DFT results

| formula | space group | case | theory | remark | result | measured |
|---|---|---|---|---|---|---|
| Y3Ag4InS8 | R-3m | - | r2SCAN+rVV10 | - | S 3p electron count per atom (filled states) 4.8; S 3p-band center vs. VBM (occupied states) -2.70 eV | - |
| MgRhF6 | R-3 | - | hybrid DFT (HSE06) | - | calculated minimum direct band gap 2.32 eV | - |
| SrMg6Ga2 | P4/mmm | - | DFT (r2SCAN) | metallic, and in good metals electrons carry most of the heat | B/G 1.61; longitudinal elastic wave velocity (vl) 5.12 km/s; transverse elastic wave velocity vt 2.99 km/s; average acoustic velocity 3.31 km/s; θ_Debye 344 K; minimum lattice thermal conductivity κ_min 0.75 W/mK | - |
| beryllium sulfate | I-4 | - | hybrid DFT (HSE06) | - | V/N 12.0 Å³/atom | volume 11.59 Å³/atom (diffraction) |
| C30H10Eu4O26 | P-1 | - | r2SCAN+rVV10 | - | onset of opposite-spin states below the top of the valence band 0.03 eV; width of the fully spin-polarized energy window above the CBM 2.61 eV | - |
| La4Rh7Ga6 | Im-3m | - | DFT (r2SCAN) | - | Re(ε) at 633 nm 1.7; Im(ε) at 633 nm 15 | - |
| RbBe2F5 | C2 | +3% shear strain between [010] and [100] | PET-MAD-S 1.6+D3(BJ) (machine-learned potential) | - | energy relative to the unstrained structure 0.722 meV atom⁻¹; shear stress 0.605 GPa | - |
| Mn2Pd3O8 | C2/m | evaluated at temperature T = 300 K | r2SCAN+U | - | median heat-carrier speed in the least thermally conductive direction 2.8 km/s; median phonon scattering time for heat-carrying modes in the direction of poorest heat conduction 32 ps | - |
| calcium fluoride | P42/mnm | - | DFT (r2SCAN) | - | formation enthalpy -4.17 eV per atom | CaF2 (fluorite, Fm-3m): formation enthalpy -1215 kJ/mol (298 K) |
| Sc3CrO6 | R-3 | - | r2SCAN+U | the magnetic order is undecided | largest atomic magnetic moment 2.46 μB; saturation magnetisation μ_0M_s 0.31 T; lowest energy among non-FM spin configurations, referenced to FM 0.0 meV per magnetic atom | - |
| Cd4S2SeTe | Amm2 | - | DFT (r2SCAN) | - | length of lattice vector a 4.332 Å; unit cell dimension b 8.660 Å; length of lattice vector c 12.19 Å | - |
| Na2NpCl5 | Cmcm | - | r2SCAN+U | - | calculated bandgap energy 2.77 eV | - |
| NbCoGe | Pnma | - | DFT (r2SCAN) | - | formation enthalpy -0.42 eV per atom | - |
| C24H20BRb | I-42m | - | r2SCAN and r2SCAN+rVV10 | - | max. EO coefficient rij 0.46 pm/V; largest product of the cubed refractive index and the Pockels coefficient 2.05 pm/V; maximum electro-optic figure of merit n³r/ε (ε along the field) 0.69 pm/V | - |
| Zn2(NH2)Br3 | C2 | temperature: 300 | Boltzmann equation in the hybrid HSE06 | - | mode-averaged relative phonon linewidth ⟨Γ/ω⟩ (HSE06 + BTE, 300 K) 53.88 % | - |
| Zr4ZnGa | P4/mcc | - | DFT (r2SCAN) | - | Re(ε) at 633 nm 0.34; Im(ε) at 633 nm 21 | - |